[HSEsol] CuAl2-type AgIn2, Zr on the In site (Zr(In)), site fraction 1/16: DOS within ~0.4 eV of E_F = 0.375 states/eV per atom
[rVV10] Hf9PSe20Te9Zr6 in P31m: DOS within ~0.4 eV of E_F = 0.222 states/eV per atom
[hybrid DFT (HSE06)] Ge2Mo5Ti in P-4m2, neutral Ge-on-Mo antisite defect (Ge(Mo)) (next to 2 Ti), 32 atoms per supercell: DOS within ~0.4 eV of E_F = 0.382 states/eV per atom
[MS1] K3TiNb2O9 in P-3m1: DOS within ~0.4 eV of E_F = 0.372 states/eV per atom
[WC] ZrTi2N3 in P4/nmm: DOS within ~0.4 eV of E_F = 0.402 states/eV per atom
[DFT (r2SCAN)] As2Nb3P4Ta3 in Imm2: DOS within ~0.4 eV of E_F = 0.189 states/eV per atom
[hybrid DFT (HSE06)] HfMn4Ti6Zr in I4/mmm (remark: doubtful: the average over energy may be far from the value at the Fermi level itself, and can even change the other way): DOS within ~0.4 eV of E_F = 0.606 states/eV per atom
[TASK] zirconium(IV) telluride (ZrTe2) in P6_3mc, As on the Te site (As(Te)) (site 2 of 2), site fraction 1/16 (remark: doubtful: the average over energy may be far from the value at the Fermi level itself, and can even change the other way): DOS within ~0.4 eV of E_F = 0.186 states/eV per atom
[r2SCAN+D3(BJ)] Zr3TiMo2N6 in C2/m: DOS within ~0.4 eV of E_F = 0.388 states/eV per atom
[hybrid DFT (HSE06)] γ-TiAl in P4/mmm, Cu substituting for Ti, 1 in 16: DOS within ~0.4 eV of E_F = 0.553 states/eV per atom
[hybrid DFT (HSE06)] La2Ag4Zn3In in Amm2: DOS within ~0.4 eV of E_F = 0.520 states/eV per atom
[LAK] MoN2Ta2W in P4mm: DOS within ~0.4 eV of E_F = 0.222 states/eV per atom
[DFT (r2SCAN)] Au3Cu12Zn10Ag2 in C2/m, close pair (remark: doubtful): DOS within ~0.4 eV of E_F = 0.301 states/eV per atom, defect pairing energy (negative when pairing is favourable) = 0.040 eV
[DFT (PBEsol)] Co2Ge3La2PbSi2 in C2: DOS within ~0.4 eV of E_F = 0.388 states/eV per atom
[DFT (r2SCAN)] Cl4CoCs2F2 in I4/mmm (remark: doubtful: the run may have ended in a false, metastable or unconverged electronic or spin state): DOS within ~0.4 eV of E_F = 0.468 states/eV per atom, spin polarization ratio near the Fermi energy = 36.27 %, ω_max(Γ) of the simulation cell = 551.5 cm⁻¹, largest atomic spin magnetic moment = 2.610 μB
[DFT (PBEsol)] face-centered cubic palladium: DOS within ~0.4 eV of E_F = 1.771 states/eV per atom, ħω_p (directional average) = 7.474 eV, directionally averaged resistivity–mean free path product = 4.066 10⁻¹⁶ Ω m² [lab value: plasma energy 6.5 eV (crystalline, Drude range up to 0.16 eV, damping 0.16 eV, optical)]
[GAM] Au6SnZn8 in R-3: DOS within ~0.4 eV of E_F = 0.261 states/eV per atom
[DFT (PBEsol)] full-Heusler Co2GeMn: DOS within ~0.4 eV of E_F = 0.405 states/eV per atom, spin polarization ratio near the Fermi energy = 60.54 %, largest atomic spin magnetic moment = 2.995 μB, spin-orbit-induced magnetic anisotropy energy (positive for an easy axis) = 0.000 meV per atom, E_MCA/V (easy axis positive) = 0.000 MJ/m³, orbital moment of the most magnetic element = 0.016 μB [lab value: ordered moment 3.25 μB (for Mn, XMCD)]
[DFT (r2SCAN)] Al2CuNiPt in Cm: DOS within ~0.4 eV of E_F = 0.436 states/eV per atom
[DFT (r2SCAN)] Al4Ca3Pd4 in I-42m, Pt on the Pd site (Pt(Pd)), site fraction 1/12: DOS within ~0.4 eV of E_F = 0.456 states/eV per atom
[DFT (r2SCAN)] FeLiO6Pb2 in R3, neutral vacant Pb site (Va(Pb)) (site 2 of 2), 40 atoms per supercell: DOS within ~0.4 eV of E_F = 0.152 states/eV per atom, spin polarization ratio near the Fermi energy = -78.92 %, total magnetization of the cell = 8.079 μB, largest atomic spin magnetic moment = 1.915 μB
[rMGGAC] InNiSn in F-43m, Cu on the Ni site (Cu(Ni)), site fraction 1/8: DOS within ~0.4 eV of E_F = 0.333 states/eV per atom
[HSE12s] Si4CGe3 in Pmm2, Bi substituting for Si (site 8 of 8), 12.5% Bi: DOS within ~0.4 eV of E_F = 0.177 states/eV per atom
[mBEEF] AlMoNTi in P6_3mc, vanadium on the Mo site, site fraction 1/8: DOS within ~0.4 eV of E_F = 0.562 states/eV per atom